{"compound": "monoclinic Na₃YCl₆", "method": "r2SCAN meta-GGA", "heat of formation [eV/atom]": -2.31}
{"compound": "ZrSeS", "space_group": "P-3m1", "method": "HSE06 hybrid DFT", "calculated direct band gap [eV]": 1.45}
{"compound": "LiF", "space_group": "P42/mnm", "system": "compare: structure", "method": "DFT (PBEsol)", "volume calculated with the PBEsol functional [Å³/atom]": 10.44, "formation energy calculated with the PBEsol functional [eV/atom]": -2.926, "lab value": "LiF (Fm-3m): volume 8.17 Å³/atom (diffraction), formation enthalpy -144.7 kcal/mol (298 K)"}
{"compound": "GdCl₂", "space_group": "P3̄m1, no. 164", "method": "r2SCAN+rVV10", "largest atom-resolved magnetic moment [Bohr magnetons]": 7.30, "saturation magnetisation μ_0M_s [T]": 0.00, "E(lowest non-FM order) − E(FM) [meV per magnetic atom]": 0.0}
{"compound": "UMnSiO", "space_group": "P4/nmm, no. 129", "method": "r2SCAN+rVV10", "mean atomic volume [Å³/atom]": 15.8}
{"compound": "alpha-Sn", "system": "+1% biaxial strain in the (001) plane", "method": "PET-OMAD-S (machine-learned potential)", "remark": "without LO-TO splitting", "ω_max(Γ) [cm⁻¹]": 180, "lab value": "Sn (alpha-Sn, diamond structure, Fd-3m): highest zone-centre phonon 197 cm⁻¹ (film, Raman spectroscopy)"}
{"compound": "C15 LaIr₂", "system": "on the lattice of LaPt2", "method": "DFT (PBEsol)", "remark": "doubtful", "density of states N(E) averaged over approximately E_F ± 0.2 eV [states/eV per atom]": 0.571}
{"compound": "CaZr(BO₃)₂", "space_group": "R3̄, no. 148", "method": "a hybrid's calculation of manganese's light (HSE06 ΔSCF on r2SCAN+U's structure, scaled to measurement)", "Mn²⁺ emission energy [eV]": 2.31}
{"compound": "ZnGeN₂", "space_group": "R3̄m, no. 166", "method": "DFT (PBE)", "bulk elastic modulus [GPa]": 183}
{"compound": "U₃P₃S", "space_group": "P2₁/m, no. 11", "method": "r2SCAN meta-GGA", "largest atom-resolved magnetic moment [Bohr magnetons]": 2.29, "unsigned degree of spin polarisation at E_F [%]": 60}
{"compound": "Sr3BAsO3", "space_group": "P63/mmc", "method": "a learned potential, at 300 K with vibrations, on a structure that the potential relaxed and DFT didn't", "mean atomic volume at T = 300 K from a machine-learned force field with lattice vibrations [Å³/atom]": 19.53}
{"compound": "Rh₃In", "space_group": "P6₃/mmc, no. 194", "method": "r2SCAN meta-GGA", "heat of formation [eV/atom]": -0.20}
{"compound": "Ge₂SiP₃", "space_group": "Cm, no. 8", "system": "two-dimensional structure, 1 layer", "method": "SevenNet-l3i5+D3(BJ) (machine-learned potential)", "energy of cleavage [J/m²]": 0.48}
{"compound": "AgCuAl", "space_group": "F4̄3m, no. 216", "method": "r2SCAN meta-GGA", "elastic stiffness c44 [GPa]": 7.54, "isotropically averaged Drude plasma energy [eV]": 9.317, "direction-averaged ρλ [10⁻¹⁶ Ω m²]": 7.050, "isotropic Poisson ratio (VRH)": 0.455, "polycrystalline longitudinal elastic wave velocity v_l [km s⁻¹]": 4.076, "polycrystalline shear wave velocity [km s⁻¹]": 1.177}
{"compound": "Rb₂AgBiCl₆", "space_group": "Fm3̄m, no. 225", "method": "r2SCAN+rVV10", "D_calc [g/cc]": 3.85, "energy above the lowest-energy combination of other phases [meV atom⁻¹]": 29, "atomization energy per atom [eV/atom]": 3.10}
{"compound": "CuCd₇Rh₁₅TiO₃₂", "space_group": "R3m, no. 160", "method": "r2SCAN meta-GGA", "net spin moment [μ_B/atom]": 0.00}
{"compound": "V2O5", "space_group": "P21/m", "method": "r2SCAN+rVV10", "heat of formation [eV/atom]": -2.46, "lab value": "V2O5 (orthorhombic, Pmmn): formation enthalpy -1551 kJ/mol (298 K)"}
{"compound": "wurtzite MgTe", "space_group": "P6₃mc, no. 186", "method": "DFT (PBE)", "mean atomic volume [Å³/atom]": 34.5, "lab value": "volume 32.42 Å³/atom (diffraction)"}
{"compound": "Sr2GaNbO6", "space_group": "R-3", "method": "r2SCAN+rVV10", "hole effective mass in the heaviest direction [m_e]": 2.11, "splitting between the top two valence bands at the VBM [eV]": 0.47, "smallest vertical gap to the next band up among states near the conduction band edge [eV]": 0.00, "minimum splitting between the top two valence bands near the VBM [eV]": 0.00, "energy separation between the CBM and the opposite-spin conduction band edge [eV]": 0.00, "absolute VBM offset between spin channels [eV]": 0.00}
{"compound": "MgZn₂Te₃", "space_group": "I4̄m2, no. 119", "method": "PET-OMat-S (machine-learned potential)", "Tr(κ_L)/3 at 300 K [W/mK]": 11.18, "κ_L (⊥ c, 300 K) [W/mK]": 12.56, "orientation-averaged phonon thermal conductivity at 300 K for isotopically pure material [W/mK]": 11.52}
{"compound": "LiMoO₂", "space_group": "Fd3̄m, no. 227", "method": "r2SCAN+U+rVV10", "largest atom-resolved magnetic moment [Bohr magnetons]": 1.69, "saturation magnetisation μ_0M_s [T]": 0.00}
{"compound": "beta-BeO", "method": "PBE+D3(BJ)", "mean atomic volume [Å³/atom]": 7.1, "lab value": "volume 6.97 Å³/atom (diffraction)"}
{"compound": "MnCl₂", "space_group": "P3̄m1, no. 164", "method": "r2SCAN+U", "heat of formation [eV/atom]": -1.62, "lab value": "MnCl2 (R-3m): formation enthalpy -481.4 kJ/mol, or -1.663 eV/atom (298 K, quoted from the National Bureau of Standards tables)"}
{"compound": "rock-salt LaP", "space_group": "Fm-3m", "system": "-1.5% uniaxial strain along [001]", "method": "DFT (PBEsol)", "density of states N(E) averaged over approximately E_F ± 0.2 eV [states/eV per atom]": 0.116, "strain energy [meV atom⁻¹]": 3.425, "uniaxial stress (+ tensile, − compressive) [GPa]": -2.793}